Calculated properties

r2SCAN predicts that C15 ZrCo$_{2}$ has a bulk elastic modulus of 165 GPa. When it is measured, the bulk modulus is 153 GPa. HSE06, Reuss's bound, as under hydrostatic pressure gives hcp zinc a bulk elastic modulus of 58 GPa. Measurements on it find a bulk modulus of 70 GPa (hexagonal). r2SCAN gives CuTi8N4S8 in R-3m a bulk elastic modulus of 97 GPa. PET-OMat-S (machine-learned potential) predicts that the Ca-Zr-Bi compound CaZrBi$_{2}$ in R$\bar{3}$m, #166 has a bulk elastic modulus of 48 GPa. r2SCAN+rVV10 predicts that the Sr-Rh-Cu compound Sr$_{2}$RhCu in R3m, #160 has a bulk elastic modulus of 29 GPa. r2SCAN+D4 gives barium magnesium fluoride in Cmc2$_{1}$, #36 a bulk elastic modulus of 61 GPa. Experiment gives BaMgF4 (Cmc21) a bulk modulus of 60.65 GPa (orthorhombic, 293 K, adiabatic, Hill average of measured single-crystal constants, ultrasonic pulse). rev-vdW-DF2 predicts that Ge$_{3}$PbC$_{4}$ in P$\bar{6}$m2, #187 has a bulk elastic modulus of 66 GPa. r2SCAN gives Ge$_{3}$TeSe$_{2}$ in Pnma, #62 a bulk elastic modulus of 21 GPa. r2SCAN gives zirconium titanium silicide (ZrTiSi$_{2}$) in Pmn2$_{1}$, #31 a bulk elastic modulus of 151 GPa. r2SCAN+rVV10 gives platinum ditelluride in R$\bar{3}$m, #166 a bulk elastic modulus of 40 GPa. PBEsol gives RbNaAg$_{4}$Au$_{2}$S$_{4}$ in C2/m, #12 a bulk elastic modulus of 16 GPa. r2SCAN predicts that SrSi6N8 in Imm2 has a bulk elastic modulus of 162 GPa. PET-OMat-S (machine-learned potential) gives mercury lead telluride (HgPb$_{3}$Te$_{4}$) in Pm$\bar{3}$m, #221 a bulk elastic modulus of 38 GPa. r2SCAN gives the Ba-Ca-Y-Pd compound BaCa$_{2}$YPd in P4/mmm, #123 a bulk elastic modulus of 30 GPa. r2SCAN gives praseodymium nickel phosphide (PrNiP) in P6$_{3}$/mmc, #194 a bulk elastic modulus of 119 GPa. r2SCAN gives barium magnesium iridium oxide (BaMgIrO$_{6}$) in P312, #149 a bulk elastic modulus of 72 GPa. PBEsol gives manganese aluminum silicide (Mn$_{2}$AlSi) in I4mm, #107 a bulk elastic modulus of 182 GPa. r2SCAN gives NaCu(IO3)3 in P-1 a bulk elastic modulus of 30 GPa. r2SCAN gives yttrium nickel selenide (Y$_{2}$Ni$_{2}$Se) in R$\bar{3}$m, #166 a bulk elastic modulus of 92 GPa. PET-MAD-S 1.6+D3(BJ) (machine-learned potential) predicts that Hg$_{4}$Se$_{3}$S in P$\bar{1}$, #2 has a bulk elastic modulus of 22 GPa. r2SCAN predicts that terbium platinum aluminum silicide (Tb$_{2}$PtAl$_{6}$Si$_{4}$) in R$\bar{3}$m, #166 has a bulk elastic modulus of 93 GPa. r2SCAN predicts that the Sc-Ir-Cu compound Sc$_{2}$IrCu in Fm$\bar{3}$m, #225 has a bulk elastic modulus of 136 GPa. r2SCAN+rVV10 predicts that Bi$_{4}$TeS$_{5}$ in C2/m, #12 has a bulk elastic modulus of 28 GPa. r2SCAN gives Y$_{6}$SiS$_{5}$ in C2/m, #12 a bulk elastic modulus of 90 GPa. r2SCAN gives AuTeO$_{4}$ in C2/m, #12 a bulk elastic modulus of 110 GPa. r2SCAN predicts that cobalt zinc silicide (Co$_{2}$ZnSi) in P4/mmm, #123 has a bulk elastic modulus of 197 GPa. r2SCAN gives scheelite-type barium tungstate in I4$_{1}$/a, #88 a bulk elastic modulus of 63 GPa. As measured, it has a bulk modulus of 52 GPa (scheelite, 300 K, powder x-ray diffraction under pressure). HSE06 gives Ni2Si in Pnma a bulk elastic modulus of 199 GPa. Measurements on it find a bulk modulus of 147 GPa (Pbnm, third-order Birch-Murnaghan fit to 75 GPa, X-ray diffraction). r2SCAN gives Na2PdH4 in I4/mmm a bulk elastic modulus of 24 GPa. r2SCAN+D4 gives actinium carbide (AcC$_{9}$) in P$\bar{3}$m1, #164 a bulk elastic modulus of 152 GPa. MACE-MPA-0 (machine-learned potential) predicts that ZrRuNiGa in F-43m has a bulk elastic modulus of 173 GPa. r2SCAN+rVV10 gives InAsS$_{3}$ in Pnma, #62 a bulk elastic modulus of 28 GPa.